First-principles data

Formula & Symmetry & System & Functional & Result & expt. \\
\hline
tetragonal Zn$_2$MgO$_3$ & I$\bar{4}$m2 & -1% biaxial strain parallel to (100) & DFT (LDA) & V/N 11 Å³ per atom & - \\
tetragonal Ba$_4$OTe$_3$ & P4/nmm & - & DFT (r2SCAN) & net magnetization 0.0 Bohr magnetons per atom & - \\
rock-salt TiC & - & +1.6% biaxial strain parallel to (110) & RPBE & V/N 11 Å³ per atom & unstrained TiC (Fm-3m): volume 10.13 Å³/atom (diffraction) \\
trigonal Pb$_2$HgP$_2$ & P$\bar{3}$m1 & - & r2SCAN+rVV10 & density ρ 7.34 g/cm3; energy relative to competing phases 97 meV atom⁻¹; atomization energy per atom 2.74 eV atom⁻¹ & - \\
Cs2AgBiI6 & Fm-3m & - & r2SCAN+rVV10 & density ρ 5.15 g/cm3; energy relative to competing phases 14 meV atom⁻¹; atomization energy per atom 2.60 eV atom⁻¹ & - \\
orthorhombic ScTeI & Pmmn & orbitals: I Sc Te & r2SCAN+D4 & E$_{exf}$ 11.4 meV/Å²; I s contribution to the monolayer valence band maximum 0.0 %; relative I-p weight at the valence band edge of the isolated layer 20 %; Sc s contribution to the monolayer valence band maximum 0.0 %; proportion of scandium d states at the valence-band edge of an isolated monolayer 11 %; Te s contribution to the monolayer valence band maximum 0.0 % & - \\
NaCu4S4 & P-3m1 & - & isotropic Eliashberg theory in PBEsol & T$_c$ (isotropic Migdal–Eliashberg) 0.0 K & - \\
triclinic NbCu$_2$Cl$_7$ & P1 & - & hybrid DFT (HSE06) & theoretical E$_{gap}$ 1.3 eV & - \\